Calculated properties

| Formula | Symmetry | Functional | Result | measured |
|---|---|---|---|---|
| MgAl2S4 | Cmcm | a learned potential, Reuss's bound at 300 K, on a structure that the potential relaxed and DFT didn't | Reuss bulk modulus at room temperature from a machine-learning interatomic potential 30.8 GPa | - |
| orthorhombic AuGe<sub>3</sub>Te<sub>4</sub> | Imm2, No. 44 | r²SCAN+rVV10 | plasma frequency ω<sub>p</sub> 4.58 eV; rms Fermi velocity ⟨v_F²⟩^(1/2) 8.20 ×10⁵ m/s; figure of merit ρ<sub>0λ</sub> 20.2 ×10⁻¹⁶ Ω m²; smallest principal plasma frequency 3.40 eV; ω<sub>p</sub>,max 6.12 eV; best-axis ρλ 12.3 ×10⁻¹⁶ Ω m² | - |
| laurionite-type lead hydroxyiodide | - | DFT-HSE06 | theoretical E<sub>gap</sub> 3.68 eV | - |
| γ-CuI | F-43m | HSE06+D3 | volume 26.5 Å³/atom | volume 27.74 Å³/atom (diffraction) |
| hexagonal MoWTe<sub>3</sub>Se | P-6m2, No. 187 | r²SCAN shifted to the HSE06 gap + spin-orbit coupling | long-wavelength index of refraction 3.83; ε<sub>∞</sub> 14.7; n at 589 nm 4.32; Δn(λ → ∞) 0.811; birefringence (λ = 589 nm) 0.820; photon energy at which the direct absorption coefficient reaches 1 μm⁻¹ 1.18 eV | - |
| hexagonal AlMnAc<sub>3</sub>S<sub>7</sub> | P6<sub>3</sub>, No. 173 | DFT-r2SCAN | theoretical minimum direct band gap 2.52 eV; theoretical band gap including spin-orbit coupling 2.46 eV | - |
| Y2Sc4Ga3N3 | C2/c | DFT-r2SCAN | mean atoms-in-molecules (AIM) charge on Y 1.70 e; mean atoms-in-molecules (AIM) charge on Sc 1.61 e; mean atoms-in-molecules (AIM) charge on Ga -1.30 e; mean atoms-in-molecules (AIM) charge on N -1.97 e | - |
| rhombohedral NbAlInTe<sub>5</sub> | R3m, No. 160 | r²SCAN+rVV10 | volume 30.2 Å³/atom | - |